| Formula | Space group | Case | Theory | Remark | Result | experiment |
|---|---|---|---|---|---|---|
| trigonal HfSeTe | P3m1 | - | sX-LDA | - | near-Fermi-level density of states (DOS, window half-width ≈ 0.2 eV) 0.199 states/eV per atom | - |
| trigonal GaYI | P$\bar{3}$m1 | freestanding sheet, 2L | HSE06+D3(BJ) | - | near-Fermi-level density of states (DOS, window half-width ≈ 0.2 eV) 0.149 states/eV per atom | - |
| tetragonal SnAu$_{4}$Y (110) surface | P4/mmm | 10.3-Å-thick slab | DFT-r2SCAN | - | near-Fermi-level density of states (DOS, window half-width ≈ 0.2 eV) 0.356 states/eV per atom | - |
| tetragonal Cu$_{4}$Ti$_{3}$ | I4/mmm | +1.5% [110] uniaxial strain, lateral dimensions fixed | DFT-PBEsol | - | near-Fermi-level density of states (DOS, window half-width ≈ 0.2 eV) 0.555 states/eV per atom; spin polarisation in the vicinity of the Fermi level 4.00 %; maximum local spin moment 0.222 μB; E$_{strain}$ 2.026 meV/atom; σ$_{uniaxial}$ (tensile > 0) 4.151 GPa | unstrained Cu4Ti3 (I4/mmm): ordered moment 0.17 μB (single crystal, for Ti, 5 K, single-crystal neutron diffraction) |
| tetragonal Al$_{6}$Cu | I4/mmm | - | WC | - | near-Fermi-level density of states (DOS, window half-width ≈ 0.2 eV) 0.351 states/eV per atom | - |
| antiperovskite Co$_{3}$FeN | - | - | DFT (LDA) | - | near-Fermi-level density of states (DOS, window half-width ≈ 0.2 eV) 0.864 states/eV per atom; spin polarisation in the vicinity of the Fermi level -63.33 %; maximum local spin moment 2.922 μB; magnetocrystalline anisotropy energy (positive for an easy axis) 0.000 meV/atom; MCA energy density (+ easy axis, − easy plane) 0.000 MJ/m³; M$_{orb}$ for the most magnetic atomic species 0.108 μB | - |
| ZnP2 | P-3m1 | - | DFT-HSE06 | - | near-Fermi-level density of states (DOS, window half-width ≈ 0.2 eV) 0.249 states/eV per atom; average Fermi velocity 10.88 10⁵ m/s | - |
| hexagonal Au$_{5}$Sc | P$\bar{6}$2m | - | SG4 | - | near-Fermi-level density of states (DOS, window half-width ≈ 0.2 eV) 0.507 states/eV per atom | - |
| LaBa$_{2}$O$_{3}$ | - | film with its surfaces parallel to the (001) planes, thickness t ≈ 12 Å (ordered-cell indices), Sr substitution at the outermost Ba sites | DFT (LDA) | - | near-Fermi-level density of states (DOS, window half-width ≈ 0.2 eV) 0.361 states/eV per atom | - |
| Co2Pt3Cu2 | R3m | - | rMS-RPBEl | - | near-Fermi-level density of states (DOS, window half-width ≈ 0.2 eV) 0.657 states/eV per atom; spin polarisation in the vicinity of the Fermi level -38.21 %; maximum local spin moment 1.972 μB | - |
| gray tin (Sn) | - | +4.5% [110]/[001] shear strain | vdW-DF3-opt2 | - | near-Fermi-level density of states (DOS, window half-width ≈ 0.2 eV) 0.092 states/eV per atom | - |
| hcp Cu | P6$_{3}$/mmc | +1.5% isotropic strain within the (0001) plane | WC | - | near-Fermi-level density of states (DOS, window half-width ≈ 0.2 eV) 0.329 states/eV per atom; average Fermi velocity 9.462 10⁵ m/s | - |
| hexagonal GaMn$_{3}$Hf$_{2}$ (10$\bar{1}$0) surface | P6$_{3}$/mmc | 4.2-Å-thick slab | DFT-r2SCAN | - | near-Fermi-level density of states (DOS, window half-width ≈ 0.2 eV) 0.905 states/eV per atom; spin polarisation in the vicinity of the Fermi level -47.60 %; maximum local spin moment 4.075 μB | - |
| tetragonal SnCo$_{2}$Zr$_{2}$ (100) surface | P4/mbm | 14.2-Å-thick slab | DFT-HSE06 | - | near-Fermi-level density of states (DOS, window half-width ≈ 0.2 eV) 0.470 states/eV per atom | - |
| YMnSi | P4/nmm | - | WC | - | near-Fermi-level density of states (DOS, window half-width ≈ 0.2 eV) 0.775 states/eV per atom; spin polarisation in the vicinity of the Fermi level -41.85 %; maximum local spin moment 2.107 μB | - |
| tetragonal Fe$_{2}$BaSb$_{2}$ | I4/mmm | - | DFT-PBEsol | not the ground state | near-Fermi-level density of states (DOS, window half-width ≈ 0.2 eV) 1.223 states/eV per atom; spin polarisation in the vicinity of the Fermi level -48.96 %; maximum local spin moment 2.186 μB | - |
| orthorhombic Al$_{2}$CuIrAg$_{2}$ | F222 | same cell size and shape as Ru$_{2}$IrCuAl$_{2}$ | DFT-PBEsol | - | near-Fermi-level density of states (DOS, window half-width ≈ 0.2 eV) 0.301 states/eV per atom; direction-averaged Drude plasma frequency 5.783 eV; orientation-averaged ρλ product 11.91 10⁻¹⁶ Ω m² | - |
| W2NbIr | P42/mmc | - | r2SCAN+SOC | - | near-Fermi-level density of states (DOS, window half-width ≈ 0.2 eV) 1.040 states/eV per atom | - |
| trigonal Cu$_{7}$Pt$_{2}$ | P$\bar{3}$1m | - | DFT-r2SCAN | - | near-Fermi-level density of states (DOS, window half-width ≈ 0.2 eV) 0.393 states/eV per atom; Voigt–Reuss–Hill shear modulus 60.26 GPa; VRH-averaged elastic modulus E 163.1 GPa; stiffness matrix element C11 285.3 GPa; stiffness matrix element C12 149.6 GPa; stiffness matrix element C13 125.8 GPa | - |
| Fe2CoNi3 | P-3m1 | (11-20) surface, 6.2 Å film | DFT-HSE06 | doubtful: the cells may be in different spin or electronic states, so their differences needn't come from the stated change | near-Fermi-level density of states (DOS, window half-width ≈ 0.2 eV) 0.225 states/eV per atom; spin polarisation in the vicinity of the Fermi level 13.35 %; maximum local spin moment 3.414 μB | - |
| trigonal TaTiS$_{2}$Te$_{2}$ | P3m1 | - | r2SCAN+D3(BJ) | - | near-Fermi-level density of states (DOS, window half-width ≈ 0.2 eV) 0.560 states/eV per atom | - |
| tetragonal ZnSr$_{3}$ | P4/mmm | - | r2SCAN+rVV10 | - | near-Fermi-level density of states (DOS, window half-width ≈ 0.2 eV) 0.921 states/eV per atom; average Fermi velocity 3.583 10⁵ m/s | - |
| orthorhombic Mo$_{4}$Nb$_{3}$Ta | Pmmm | - | DFT-r2SCAN | doubtful | near-Fermi-level density of states (DOS, window half-width ≈ 0.2 eV) 0.598 states/eV per atom | - |
| NbW4Mo | C2/m | +3% uniaxial strain along [010], other dimensions held | TPSS | - | near-Fermi-level density of states (DOS, window half-width ≈ 0.2 eV) 0.405 states/eV per atom | - |
| monoclinic Cd$_{3}$Sn$_{2}$STe$_{4}$ | C2/m | - | DFT-r2SCAN | - | near-Fermi-level density of states (DOS, window half-width ≈ 0.2 eV) 0.114 states/eV per atom | - |
| NbVW2 | F-43m | - | DFT-r2SCAN | - | near-Fermi-level density of states (DOS, window half-width ≈ 0.2 eV) 0.798 states/eV per atom; average Fermi velocity 5.789 10⁵ m/s; direction-averaged Drude plasma frequency 7.471 eV; orientation-averaged ρλ product 6.329 10⁻¹⁶ Ω m² | - |
| cubic SnW$_{3}$ | Pm$\bar{3}$n | - | DFT-PBEsol | - | near-Fermi-level density of states (DOS, window half-width ≈ 0.2 eV) 0.489 states/eV per atom; Voigt–Reuss–Hill shear modulus 117.0 GPa; VRH-averaged elastic modulus E 305.8 GPa; stiffness matrix element C11 488.7 GPa; stiffness matrix element C12 150.3 GPa; stiffness matrix element C44 91.12 GPa | - |
| rhombohedral SnCdAsSb | R3m | +4.5% [0001] uniaxial strain, lateral dimensions fixed | BLYP | - | near-Fermi-level density of states (DOS, window half-width ≈ 0.2 eV) 0.100 states/eV per atom; E$_{strain}$ 9.941 meV/atom; σ$_{uniaxial}$ (tensile > 0) 1.744 GPa | - |
| Sr3Zn4Si2 | C2/m | - | PBEsol+D3(BJ) | - | near-Fermi-level density of states (DOS, window half-width ≈ 0.2 eV) 0.480 states/eV per atom | - |
| tetragonal AuPd$_{2}$Fe (110) surface | P4/mmm | 3.9-Å-thick slab | BLYP | - | near-Fermi-level density of states (DOS, window half-width ≈ 0.2 eV) 0.907 states/eV per atom; spin polarisation in the vicinity of the Fermi level -58.94 %; maximum local spin moment 3.251 μB | - |
| hexagonal AlSc$_{2}$ | P6$_{3}$/mmc | +1% isotropic strain within the (10$\bar{1}$0) plane | DFT-r2SCAN | - | near-Fermi-level density of states (DOS, window half-width ≈ 0.2 eV) 1.206 states/eV per atom; E$_{strain}$ 1.745 meV/atom; half-trace of the in-plane stress tensor (compression negative) 1.395 GPa | - |
| VS | Pnma | +1.6% uniaxial strain along [100], other dimensions held | DFT (LDA) | - | near-Fermi-level density of states (DOS, window half-width ≈ 0.2 eV) 0.965 states/eV per atom | - |